Calculated properties

PBEsol run on YScGaN3 [P3m1], -1.5% biaxial strain in the (0001) plane finished: compression modulus = 215 GPa
r2SCAN run on GaSi2P [R3m] finished: density = 3.22 g/cc, energy relative to the most stable decomposition products = 28 meV atom⁻¹, cohesion energy = 4.12 eV/atom
PBE run on potassium manganese chromium chloride KMnCrCl6 [Pc] finished: computed energy gap = 1.04 eV
PBEsol run on Si: the Si(001) surface with 3 O and 3 H added, structure 736c60 finished: relative energy (starting structure = 0) = -2.10 eV
PBEsol run on Sc3InN4 [P4/mmm], (110) surface, 4.5 Å film finished: valence band maximum below the vacuum level = 3.86 eV
PET-OMat-S+D3(BJ) (machine-learned potential) run on Sn2GeSSe5 [Cm], isolated sheet, 3L finished: cleavage energy Ecl = 0.38 J/m²
HSEsol run on BeTe [F-43m] finished: computed minimum direct band gap = 4.469 eV [observed: smallest direct gap 4.1 eV (298 K)]
r²SCAN+D4 run on YOBr [P4/nmm] finished: formation energy from the elements = -3.26 eV/atom
LDA run on cubic SrF2 [Fm-3m] finished: average volume per atom = 15.1 Å³ per atom [observed: volume 16.26 Å³/atom (diffraction)]
r2SCAN run on NiPS [P21] finished: density = 4.33 g/cc, energy relative to the most stable decomposition products = 31 meV atom⁻¹, cohesion energy = 4.09 eV/atom
PBE run on Mg2IrSn intermetallic [F-43m] finished: density = 8.38 g/cc, energy relative to the most stable decomposition products = 109 meV atom⁻¹, cohesion energy = 3.59 eV/atom, total DOS at the Fermi energy = 0.37 per eV per atom
r²SCAN+rVV10 run on NaBC [P63/mmc] finished: average volume per atom = 9.4 Å³ per atom
G₀W₀@r²SCAN (with r²SCAN's spin-orbit coupling added) run on magnesium ruthenium hydride Mg2RuH6 [Fm-3m] finished: computed Eg^dir (G0W0+SOC) = 4.69 eV, computed offset of the smallest direct gap above the band gap in G0W0 with SOC = 0.00 eV
r²SCAN+U run on nickel manganese chromium oxide NiMnCrO4 [Imma] finished: average volume per atom = 10.4 Å³ per atom
r2SCAN run on δ-TiH2, at p = 1.5 GPa finished: lattice parameter along the a axis = 4.395 Å, density = 3.903 g/cc, mean nearest-neighbour (NN) spacing = 1.903 Å, shortest center-to-vertex distance in the Ti coordination polyhedron = 1.903 Å, maximum distance from Ti to its first-shell neighbors = 1.903 Å, volume change = -0.992 % [observed: TiH2 (fcc, Fm-3m) at ambient pressure: a = 4.461 Å (made under electron beam, 1 Mrad/s, X-ray diffraction), density 3.752 g/cm³]
GFN1-xTB (tight binding) run on cubic BAs [F-43m], +1.5% uniaxial strain along [111] finished: CBM effective mass = 0.36 m₀